OFR2 predicts that orthorhombic Sb2Se3 (Pnma) has an a of 12.005 Å, a unit cell dimension b of 3.974 Å and a lattice parameter c of 11.443 Å. When it is measured, a = 11.775, b = 3.975, c = 11.626 Å (orthorhombic, 300 K, Pnma setting, powder XRD, on the paper's own axes).
DFT (r2SCAN) gives CdLiYb (P-6m2, hexagonal) (-1.5% uniaxial deformation along [11-20]) an a of 4.926 Å, a lattice parameter c of 10.79 Å, a ρ of 6.495 g cm⁻³, an average nearest-neighbor distance of 2.981 Å, a shortest bond length from Yb to its first coordination sphere of 3.300 Å and a largest Yb–ligand distance in the first coordination shell of 3.602 Å.